[PBEsol+DMFT at 600 K, paramagnetic] K1 O4 V2 (C2/m), double counting: following, kelvin: 600: paramagnetic DMFT band gap = 0.0 eV, DMFT mass renormalization = 4.7, linear specific-heat coefficient γ (DMFT, per f.u.) = 174.4 mJ/(mol K²), largest long-lived local moment of the paramagnet along a single axis from dynamical mean-field theory = 1.4 μB, maximum instantaneous local moment along a single axis (DMFT) = 1.83 μB
[r2SCAN+rVV10] CdAl2Se4 (Fd-3m): calculated bandgap = 2.09 eV; vs experiment: CdAl2Se4 (I-4): band gap = 3.08 eV (13 K, optical energy gap)
[MACE-MPA-0 (machine-learned potential)] Mo1 N2 Ti1 (P6̄m2): minimum optical phonon frequency ω_min at the Γ point (imaginary modes negative) = 202.8 cm^-1
[r²SCAN] Sr (Fm-3m): mean atomic volume = 56.8 Å3/atom; vs experiment: volume = 56.32 Å³/atom (diffraction)